Calculated properties

At the DFT-r2SCAN level, EuNi6S8 in R-3 shows a volume magnetization μ0M of 0.23 T and a DOS spin polarization at EF of 88 %.
At the r²SCAN0 level, calcium tungstate in Cmcm, orthorhombic shows a volume of 15 Å^3/atom. As measured, CaWO4 (I41/a) has a volume of 13.03 Å³/atom (diffraction).
At the r²SCAN+rVV10 with HSE06 band edges level, a Pm-3m ScF3(100)/I-42m Cu2CdSnS4(001) heterostructure shows a valence band offset Ev(ScF3) − Ev(Cu2CdSnS4) of -6.54 eV and a conduction band offset Ec(ScF3) − Ec(Cu2CdSnS4) of 1.18 eV.
At the DFT-r2SCAN level, AlGeP in P3m1, trigonal (absolute temperature 300 K) shows a phonon frequency at 50% of cumulative κ_lat (grain size 100 nm) of 125 cm-1 and a phonon frequency at 90% of cumulative κ_lat (grain size 100 nm) of 228 cm-1.
According to r²SCAN+rVV10, Te4O9 in R-3, rhombohedral (remark: without LO-TO splitting) has a highest optical phonon frequency at Γ of 802 cm-1.
At the DFT-r2SCAN level, the (11-20) surface of BaSn3O4 in P-62c (ending in Sn over Sn and 2 O, from the bulk band edges) shows a surface ionization potential (IP) of 5.2 eV.
At the DFT-r2SCAN level, AgPtO3 in Fd-3m, cubic shows a CIE L* of 51, a CIE a* of -1, a b* coordinate in CIELAB colour space of -16 and a C* of 16.
According to DFT-r2SCAN, Ca3RhCu3 in C2/m, monoclinic has an avg. Bader charge (Ca) of 1.32 e, an avg. Bader charge (Rh) of -1.22 e and an avg. Bader charge (Cu) of -0.92 e.
At the DFT-r2SCAN level, phospham in P2_12_12_1, orthorhombic shows a P phonon band center of 592 cm-1, a N phonon band center of 674 cm-1 and a H phonon band center of 1654 cm-1.
According to r²SCAN+SOC, free carriers (electrons) in RbErS2 in R-3m, rhombohedral has a peak thermoelectric power factor per relaxation time at 300 K of 12 ×10¹⁰ W/(m K² s), a peak thermoelectric power factor per relaxation time at 600 K of 33 ×10¹⁰ W/(m K² s) and a peak thermoelectric power factor per relaxation time at 900 K of 60 ×10¹⁰ W/(m K² s).
According to DFT-r2SCAN, the (11-20) surface of BaYZn3GaO7 in P63mc (ending in half a plane of Zn2O4 over BaYZnGaO3, from the bulk band edges) has an E_vac − E_CBM of 3.3 eV.
At the r²SCAN+rVV10 level, a random alloy of Al0.733Mn0.267Sb in F-43m shows an average Al–Sb nearest-neighbor distance of 2.67 angstrom and an average Mn–Sb nearest-neighbor distance of 2.68 angstrom.
At the HSE06+SOC level, free carriers (electrons) in Li2La2Ti3O10 in I4/mmm, tetragonal shows a thermopower S with 1e+18 carriers/cm³ at 300 K of -473 μV/K, a thermopower S with 1e+19 carriers/cm³ at 300 K of -274 μV/K, a thermopower S with 1e+20 carriers/cm³ at 300 K of -86 μV/K and a thermopower S with 1e+21 carriers/cm³ at 300 K of -32 μV/K.
At the DFT-HSE06 level, K2Mn3S4 in P2/c, monoclinic shows a theoretical energy band gap of 3.4 eV.
At the BEEF-vdW level, Zn5Cd3Hg2Se2Te8 in Pm, monoclinic (remark: doubtful: it includes the strain energy of another functional's geometry) shows a formation energy per atom of -0.4 eV atom⁻¹.
According to DFT-HSE06, C(P)-C(P) in ZB indium phosphide has a pair binding energy for EF at the VBM (energy released on pairing) of 2.85 eV, a pair binding energy for EF at midgap (energy released on pairing) of 0.15 eV and a pair binding energy for EF at the CBM (energy released on pairing) of -0.38 eV.
According to HSE06 with spin-orbit coupling where it matters, at 300 K, Bi2Zr4O11 in C2/c has an electron density-of-states effective mass (HSE06) of 1.08 m_e.
At the DFT-r2SCAN level, pyrochlore terbium stannate shows a Tb phonon band center of 123 cm-1, a Sn phonon band center of 223 cm-1 and an O phonon band center of 440 cm-1.
At the DFT-r2SCAN level, Hf4C3S in P6_3/mmc, hexagonal shows a bare intraband plasma frequency ħω_p of 2.73 eV, a lowest unscreened intraband plasma energy over electric-field directions of 2.53 eV, an energy of the lowest-lying plasmon of 21.50 eV, a −ε1/ε2 at 633 nm of 0.32, a total solar absorptance of an opaque surface of 48 % and a visible light transmittance of a 10 nm film of 46 %.
According to DFT-r2SCAN, LaIrGeO in P4/nmm, tetragonal has a bulk elastic modulus of 101 GPa.
According to DFT-r2SCAN, Sc4SbS3 in P6_3/mmc, hexagonal has an avg. Bader charge (Sc) of 1.60 e, an avg. Bader charge (Sb) of -1.49 e and an avg. Bader charge (S) of -1.63 e.
According to rMS-RPBEl, LaAg4Ga2 in I4/mmm, tetragonal has an average DOS within approximately ±0.2 eV of the Fermi level of 0.383 states/eV per atom.
According to DFT-r2SCAN, LaRuIn5 in P4/mmm has a Re εr at 633 nm wavelength of 3.7 and an ε2 at 633 nm of 23.
At the r²SCAN+rVV10 level, C12H20O4 in P2_1, monoclinic shows a hole mass along the b-axis of 1.4 m_e, an a-axis hole effective mass of 1.8 m_e and a mh* (⊥ ab plane) of 40 m_e.
At the vdW-DF3-opt1 level, the (10-10) surface of Ca3PtAl3Sn2 in P-62m (18.8 Å film) (remark: doubtful: it includes the strain energy of another functional's geometry) shows a γ_surf of 1.0 J/m2.
At the r²SCAN shifted to the HSE06 gap level, ScGaO3 in Pnma, orthorhombic shows a refractive index at 589 nm for light polarized along a of 2.09, a real part of the refractive index for E ∥ b at 589 nm of 2.03 and a refractive index along the c axis at 589 nm of 2.08.
According to DFT-r2SCAN, Hf3S4Te2 in P3m1, trigonal (remark: doubtful: it includes the strain energy of another functional's geometry) has a formation energy per atom of -1.5 eV atom⁻¹.
At the DFT-r2SCAN level, Y2PdO4 in Pbca (at 600 K) shows an intragrain lattice thermal conductivity along a for a grain size of 100 nm of 4.1 W m-1 K-1, a lattice contribution to the thermal conductivity along b within one grain of size 100 nm of 4.8 W m-1 K-1 and a κL ∥ c (within one 100 nm grain) of 2.1 W m-1 K-1.
According to DFT-PBEsol, delafossite InAgO2 has a volume of 15 Å^3/atom. In the lab, it shows a volume of 14.63 Å³/atom (diffraction).
According to DFT-PBEsol, Ca2PtGaO6 in R-3 has a lowest zone-centre optic mode frequency (negative when imaginary) of 54.14 cm-1.
At the LC-ωPBE level, K4LiCuAsP in Cm, monoclinic shows a theoretical direct band gap of 6.472 eV.
At the DFT (LDA) level, a Sn(Mo) center in A15 Mo3Ge in Pm-3n, cubic (1-in-24 replacement) (remark: doubtful: it includes the strain energy of another functional's geometry) shows a substitutional energy of 2.8 eV.